DFT results

Crystal	Symmetry	System	experiment	Method	Remark	Result
Na2AgAsSe4	I-4, no. 82	-	-	r2SCAN with spin–orbit coupling	-	valence-band spin splitting 20 meV; energy separation of the spin-split conduction bands 18 meV; SOC-induced spin-splitting parameter α (conduction band) 0.11 eV Å
K6OSe2	P-3m1, no. 164	-	-	DFT-LDA	-	strong-absorption onset (α = 10 μm⁻¹) 2.754 eV; reflectance at 589 nm 16.11 %; refractive index at 589 nm 2.323; optical constant k at λ = 589 nm 0.186; refractive index at 193 nm 0.965; optical constant k at λ = 193 nm 1.235
double perovskite Ca2MnReO6	P2_1/c, no. 14	-	ordered moment = 4.35 μB (for Mn, at 2 K, by neutron diffraction, on a powder), ordered moment = 0.22 μB (monoclinic double perovskite, for Re, 2 K, neutron powder diffraction)	r2SCAN+U	-	on-site magnetic moment m_Mn 4.10 Bohr magnetons; on-site magnetic moment m_Re -0.35 Bohr magnetons
HoMg(110) on top of ScNiBi(110)	-	-	-	r2SCAN+rVV10 with HSE06 band edges	this method failed a lab check: a barrier's change between two metals on one substrate; 4f levels left out	φ_Bn 0.21 eV; φ_Bp -0.01 eV
Ag2W2O7	P-1, no. 2	interstitial oxygen (O(i))	-	r2SCAN with HSE06 band edges	-	emission linewidth at 300 K for electron capture by the 0 charge state 0.48 eV
Y2Pt4AlSn3	P-4m2	-	-	r²SCAN	-	resistivity × MFP, worst axis 22.0 ×10⁻¹⁶ Ω m²
ScAl2F9	P-3m1, no. 164	-	-	r²SCAN	-	mean net atomic charge of Sc from Bader analysis 2.30 e; mean net atomic charge of Al from Bader analysis 2.66 e; mean net atomic charge of F from Bader analysis -0.85 e
LaYS3	Pnma	-	-	r2SCAN+rVV10	-	mean force-constant self-term for La 106 N/m; mean force-constant self-term for Y 155 N/m; mean force-constant self-term for S 101 N/m